The element neptunium (Np) has a first ionization potential of 6.27 eV. What is the first ionization potential of arsenic (As)? It is 9.79 eV. Terbium (Tb) has a first ionization potential of 5.86 eV. The first ionization potential of thorium (Th) is 6.31 eV.